When Mg2SeTe (I-42d) is calculated with PET-OMAD-S (machine-learned potential) (remark: without LO-TO splitting), the maximum zone-center phonon frequency (no LO-TO splitting) is 292 cm^-1.
We ran r²SCAN+rVV10 on beta-NaFeO2-type lithium indium diselenide and found that its electron DOS effective mass is 0.26 mₑ, its effective density of states in the conduction band at 300 K is 3.3e+18 per cm³, its E_CB2 − E_CB1 is 0.68 eV, its hole effective mass is 1.3 mₑ, its valence-band density-of-states effective mass is 1.7 mₑ and its effective DOS N_v (T = 300 K) is 5.4e+19 per cm³.
We ran DFT-r2SCAN on a (10-10)-oriented BaLaZn2Ge2 surface (P-3m1) (terminated by half a plane of BaLa, with ZnGe beneath) and found that its average surface stress (f_xx + f_yy)/2 (positive in tension) is 0.7 N/m.
We ran DFT-r2SCAN on SrGa2H2 (P-3m1) and found that its calculated energy gap is 0.0 eV.
We ran DFT-r2SCAN on SrMg4Pd2 (P4_2/mnm) and found that its bulk modulus B_0 is 54 GPa.
We ran DFT-HSE06 on InGaTeSe (P3m1) and found that its calculated smallest direct gap is 0.56 eV, its calculated band gap including spin-orbit coupling is 0.43 eV and its calculated minimum direct band gap with spin-orbit coupling is 0.47 eV.
When a missing Sc atom in Na3NdSc2Te6 (C2/m) (at the chemical potential limit most favorable to the defect) is calculated with r²SCAN+rVV10 with HSE06 band edges (remark: further charges may be stable), the formation energy (E_F = E_g/2) is 1.20 eV.
We ran r²SCAN+U on NaVF4 (P2_1/c) (evaluated at temperature T = 300 K) and found that its lattice thermal conductivity along the a axis within a single 100 nm grain is 1.4 W/m·K, its κ_L ∥ b (within one 100 nm grain) is 1.9 W/m·K and its lattice thermal conductivity along the c axis within a single 100 nm grain is 2.1 W/m·K.
We ran MACE-MPA-0 (machine-learned potential) on Ta3TiMo2Pt2 (I4mm) and found that its E_form is -0.4 eV per atom.
When the H interstitial in brownmillerite Sr2ScGaO5 is calculated with r²SCAN with HSE06 band edges, the transition level ε(1+/1-) measured from the VBM is 2.84 eV and the transition level ε(1+/1-) measured down from the CBM is 1.66 eV.
We ran an estimate of Ce³⁺'s light (r²SCAN+U ΔSCF and a learned potential's force constants) on NaLiGd2Si4N8 (Pca2_1) and found that its estimated ΔE_Stokes(Ce³⁺) is 0.57 eV and its estimated PL linewidth of each Ce(III) doublet component at T = 300 K is 302 meV.
When a missing Hg atom in HgZn3Se4 (Pmn2_1) is calculated with r²SCAN+rVV10 with HSE06 band edges (remark: further charges may be stable), the transition level ε(1-/2-) measured from the VBM is 0.59 eV and the transition level ε(1-/2-) measured down from the CBM is 1.11 eV.